crystal  space group  system  method  remark  result  experiment
La2CuGaS5  Cmc21  -  DFT-r2SCAN  -  formation energy -1.67 eV atom⁻¹  -
orthorhombic MnSO4  Pmn21  -  r2SCAN+U  -  magnitude of the S quadrupole coupling constant 3.38 MHz; highest-frequency S NQR line 1.69 MHz  -
monoclinic ordered YSn0.5Si0.5  P21/m  -  DFT-r2SCAN  -  Sn–Si nearest-neighbor distance 2.78 Å; Y–Si nearest-neighbor distance 2.97 Å  -
orthorhombic Ir6NiFe5  Cmmm  -  DFT-r2SCAN  -  volume per atom 13.2 A^3/atom  -
orthorhombic Au6LuY  Pmm2  +0.75% [001] uniaxial strain  DFT-HSE06  -  theoretical bandgap 0.00 eV  -
orthorhombic FeCsS2  Immm  -  r2SCAN+rVV10  -  magnetic moment 0.00 μB per atom  -
triclinic SnScFe2O6  P1  -  r2SCAN+U  -  VBM offset between the two spin channels 1.03 eV; energy of the other spin channel's band edge above the conduction band minimum 1.22 eV  -
tetragonal GaPtSrGe2  I-4m2  -  DFT-r2SCAN  -  electron occupation of the 5d subshell per platinum atom 9.1; normalized first moment of the occupied Pt 5d projected density of states about EF -3.47 eV; electron occupation of the 4s subshell per gallium atom 1.1; normalized first moment of the occupied Ga 4s projected density of states about EF -7.02 eV; electron occupation of the 4p subshell per gallium atom 2.2; normalized first moment of the occupied Ga 4p projected density of states about EF -4.63 eV  -
cubic SnHf  P213  -  DFT-r2SCAN  -  theoretical density 10.99 g/cm³; energy above the convex hull of competing phases 98 meV atom⁻¹; cohesion energy 5.11 eV atom⁻¹; D(EF) 0.86 per eV per atom  -
perovskite ScTbO3  -  structure from r2SCAN relaxation  CAM-B3LYP  4f levels left out  theoretical bandgap 9.58 eV  ScTbO3 (Pnma): band gap 5.61 eV (film, ellipsometry)
Pb2FeNbO6  Amm2  neutral Pb vacancy, 30-atom cell, from the pure elements  DFT-HSE06  not the ground state; doubtful: it includes the strain energy of another functional's geometry  formation enthalpy 4.04 eV  -
monoclinic ZrGa2I4Br2  C2/m  -  r2SCAN+rVV10  -  E_hull 77 meV atom⁻¹; cohesion energy 3.14 eV atom⁻¹; theoretical density 4.48 g/cm³; energy of formation including the spin-orbit interaction -0.813 eV atom⁻¹  -
monoclinic TiGa2MgO6  P2/c  -  r2SCAN+rVV10  -  formation energy -2.71 eV atom⁻¹  -
tetragonal Rh4TiTa3  I4/mmm  -  DFT-PBEsol  -  formation energy -0.53 eV atom⁻¹  -
TiRu2MoN4  P-3m1  at 9 GPa  BLYP  -  D(E) averaged from about 0.2 eV below to about 0.2 eV above EF 0.793 states/eV per atom  -
tetragonal PtSm2BaO5  P4/mbm  at T = 300 K  DFT-r2SCAN  -  intragrain lattice thermal conductivity along a for a grain size of 100 nm 2.4 W m⁻¹ K⁻¹; lattice contribution to the thermal conductivity along b within one grain of size 100 nm 2.4 W m⁻¹ K⁻¹; c-axis κph within one 100 nm crystallite 3.0 W m⁻¹ K⁻¹  -
tetragonal ZnPt2Ni  P4/mmm  -  DFT-r2SCAN  -  spontaneous magnetization 0.26 T; Fermi-level spin polarization -38 %  -
tetragonal Ti2Pr2O5S2  I4/mmm  -  DFT-r2SCAN  -  electric field gradient Vzz at Ti 2.42 ×10²¹ V/m²; η of the EFG at Ti 0.00; magnitude of the Ti quadrupole coupling constant 14.5 MHz; highest-frequency Ti NQR line 3.10 MHz  -
monoclinic Cu17Ca7O24  Pm  -  DFT-r2SCAN  -  spontaneous magnetization 0.020 T  -
tetragonal Pt2PdMgB  P4/mmm  -  DFT-r2SCAN  -  electric field gradient Vzz at Mg -0.31 ×10²¹ V/m²; η of the EFG at Mg 0.00; magnitude of the Mg quadrupole coupling constant 1.49 MHz; highest-frequency Mg NQR line 0.447 MHz; η of the EFG at Pd 0.00  -
orthorhombic Li2GeSe3  Imm2  -  PET-MAD-S 1.6+D3(BJ) (machine-learned potential)  -  volume per atom 23.0 A^3/atom  -
rhombohedral BiTlLiRb  R3m  -  r2SCAN+rVV10  -  occupied Bi 6s band centre relative to the VBM -10.48 eV; electron occupation of the 6p subshell per bismuth atom 4.0; occupied Bi 6p band centre relative to the VBM -1.70 eV  -
orthorhombic LaBO3  Cmcm  -  DFT-r2SCAN  -  shear modulus 75.1 GPa; elastic modulus 193 GPa; Poisson ratio 0.28; theoretical density 5.20 g/cm³; bulk modulus (K) 146 GPa; universal anisotropy 0.12  LaBO3 (high-temperature monoclinic, P21/m): density 5.06 g/cm³ (directly measured density)
Nb14MoZn  P4/mmm  -  DFT-r2SCAN  metallic, and in good metals electrons carry most of the heat  K/μ 7.12; longitudinal sound velocity vL 4.92 km/s; shear-wave speed cs 1.69 km/s; Debye sound velocity vD 1.92 km/s; T_Debye 220 K; κL,min 0.68 W m⁻¹ K⁻¹  -